Computed values

Al7GaO12 (R-3) / r²SCAN / electric field gradient (EFG) Vzz at gallium nuclei 2.49 ×10²¹ V/m² / electric field gradient asymmetry η at the gallium nucleus 0.00 / absolute value of eQV_zz/h at the gallium nucleus 10.3 MHz / highest-frequency Ga NQR line 5.15 MHz
InZnSr (P6_3/mmc) / r²SCAN / absolute value of eQV_zz/h at the zinc nucleus 23.2 MHz / highest-frequency Zn NQR line 6.96 MHz / electric field gradient (EFG) Vzz at indium nuclei 18.4 ×10²¹ V/m² / electric field gradient asymmetry η at the indium nucleus 0.00 / absolute value of eQV_zz/h at the indium nucleus 343 MHz / highest-frequency In NQR line 57.1 MHz
rhombohedral AlLaO3, temperature: 300 / Boltzmann equation in r2SCAN / average κL at 300 K (BTE, r2SCAN) 9.82 W m⁻¹ K⁻¹ / smallest principal value of the lattice thermal conductivity tensor at 300 K from the Boltzmann transport equation with r²SCAN 9.24 W m⁻¹ K⁻¹ / κL,max/κL,min at 300 K (r2SCAN, BTE) 1.19 / average phonon linewidth-to-frequency ratio at 300 K from the Boltzmann transport equation with r2SCAN 2.06 % / off-diagonal share of the lattice thermal conductivity at 300 K from r2SCAN Boltzmann transport 7.61 % [measured: thermal conductivity 9 W/(m K) (295 K)]
Zn3Au2Ca (P6/mmm) / r²SCAN / imaginary part of the interband dielectric function at 0.5 eV 130 / imaginary part of the interband dielectric function at 0.75 eV 105 / imaginary part of the interband dielectric function at 1 eV 55 / imaginary part of the interband dielectric function at 1.25 eV 32 / imaginary part of the interband dielectric function at 1.5 eV 19 / imaginary part of the interband dielectric function at 2 eV 8.8